Computed values

r²SCAN predicts that Sc4Nb2In3N3 (C2/c) has a volume of 16 Å³/atom.

MACE-MPA-0 (machine-learned potential) predicts that TaW2Ti4Cr2 (C2/m) has a volume of 15 Å³/atom.

LDA gives β-Li3N (P63/mmc) a volume of 8 Å³/atom. Experimentally, Li3N (P6/mmm) has a volume of 11.36 Å³/atom (diffraction).

r²SCAN+rVV10 predicts that Ba6SeS3Cl2 (C2/m) has a volume of 33 Å³/atom.

vdW-DF3-opt2 predicts that ThOS (P4/nmm) has a volume of 18 Å³/atom. When it is measured, the volume is 17.62 Å³/atom (100 K, diffraction).

r²SCAN gives Cu3PSe3S (Cm) a volume of 20 Å³/atom.

r²SCAN gives Au8Ga (Immm) a volume of 17 Å³/atom.

r²SCAN gives ordered AgBSe0.5S1.5 (C2) a volume of 17 Å³/atom.

OFR2 gives Ti2Co (I4/mmm) (at 2 GPa) a volume of 14 Å³/atom. Measurements on Ti2Co (Fd-3m) at ambient pressure find a volume of 12.70 Å³/atom (diffraction).

r²SCAN gives HfCo2B2 (I4/mmm) a volume of 10 Å³/atom.

GGA-PBEsol gives Ti3MoAl2 (P4/mmm) a volume of 16 Å³/atom.

r²SCAN predicts that TaV4Sb4 (I4/m) has a volume of 20 Å³/atom.

PET-OMAD-S (machine-learned potential) gives anticotunnite Li2O a volume of 8 Å³/atom. Experiment gives Li2O (Fm-3m) a volume of 8.23 Å³/atom (diffraction).

GGA-PBEsol gives KNbO3 (Amm2) a volume of 13 Å³/atom. Experiment gives it a volume of 12.94 Å³/atom (diffraction).

rev-vdW-DF2 predicts that ZnGa2S4 (P-3m1) has a volume of 21 Å³/atom.

PET-OMAD-S (machine-learned potential) predicts that Ti3GaC (Pm-3m) has a volume of 14 Å³/atom.

r²SCAN gives Mg3RhIn3 (P63/mmc) a volume of 21 Å³/atom.

PET-OMat-S (machine-learned potential) predicts that ordered PbCdS1.5Te0.5 (R3m) has a volume of 33 Å³/atom.

r²SCAN gives Tl2ZrW3O12 (C2) a volume of 16 Å³/atom.

HSE06+D3(BJ) gives Hf2VS2Se3Te (Cm) a volume of 22 Å³/atom.

GGA-PBEsol predicts that ordered CdS0.2Se0.2Te0.6 (R3m) (R3m order with 29% unlike pairs) has a volume of 31 Å³/atom.

r²SCAN gives Cs2AgBiI6 double perovskite a volume of 45 Å³/atom.

GGA-PBEsol predicts that Ti4MoCo (Cmmm) has a volume of 15 Å³/atom.

r²SCAN gives LaY2Ru2 (P4/mbm) a volume of 23 Å³/atom.